Formula & Symmetry & Case & Functional & Result & lab value \\
\hline
ScTiGe & P4/nmm & - & r2SCAN meta-GGA & cell volume per atom 19 A^3/atom & - \\
Co3CaB2 & P6/mmm & - & GGA-PBE & E_f -0.3 eV/atom & - \\
AlMnIr2 & P4/mmm & - & r2SCAN meta-GGA & density 14.10 g/cc; formation energy with respect to competing phases 26 meV atom⁻¹; E_coh 6.01 eV/atom; DOS at the Fermi level 0.41 per eV per atom & - \\
zinc-blende TiC & F-43m & - & vdW-DF-cx & effective mass of electrons 0.53 m₀ & - \\
Mo2WNb & Fm-3m & - & GGA-PBEsol & E_f -0.1 eV/atom & - \\
B3PS2 & R3m & - & HSE06 hybrid DFT & net magnetic moment μ 0.0 Bohr magnetons per atom & - \\
CSi3 & P3m1 & - & GGA-PBEsol & cell volume per atom 14 A^3/atom & - \\
Mg2TaO6B & Cmcm & - & r2SCAN meta-GGA & density 5.37 g/cc; formation energy with respect to competing phases 104 meV atom⁻¹; E_coh 6.36 eV/atom & - \\
InYI & P4/nmm & - & a learned potential, which relaxed it where DFT didn't & equilibrium volume predicted by a machine-learned interatomic potential 27.95 A^3/atom; formation energy (MLIP relaxation, no DFT) -0.886 eV/atom; energy above the convex hull after relaxation with a machine-learned potential alone 173 meV atom⁻¹ & - \\
NiFeAs & P4/nmm & - & GGA-PBE & density 8.16 g/cc; E_coh 4.34 eV/atom; DOS at the Fermi level 0.51 per eV per atom & - \\
NbSI & F-43m & - & r2SCAN+rVV10 & density 5.44 g/cc; formation energy with respect to competing phases 10 meV atom⁻¹; E_coh 4.81 eV/atom & - \\
Y2C & R-3m & +1.5% uniaxial strain along [0001] & GGA-PBEsol & lattice parameter a 3.557 Å; lattice parameter c 18.54 Å; density 4.655 g/cc; average nearest-neighbor distance ⟨dNN⟩ 2.453 Å; smallest first-neighbour distance of carbon 2.453 Å; largest C–ligand distance in the first coordination shell 2.453 Å & unstrained Y2C (R-3m): a = 3.625, c = 17.964 Å (diffraction) \\
NaLuI4O12 & P1 & - & GGA-PBE & density 4.88 g/cc; formation energy with respect to competing phases 28 meV atom⁻¹; E_coh 3.56 eV/atom & - \\
Cr2BO3F3 & P2/c & - & r2SCAN+U & current spin polarization along the optimal direction 0.0 %; largest altermagnetic band splitting 0.00 eV; mean altermagnetic band splitting 0.000 eV; stabilization energy of the best altermagnetic state over the best non-altermagnetic state -1.3 meV per magnetic atom & - \\
Fe2Ba3TeO9 & P-3m1 & - & r2SCAN+U & net magnetic moment μ 0.0 Bohr magnetons per atom & - \\
ordered YTa0.5Nb0.5O4 & P-4m2 & 2 + 2 superlattice & GGA-PBEsol & cell volume per atom 14 A^3/atom & - \\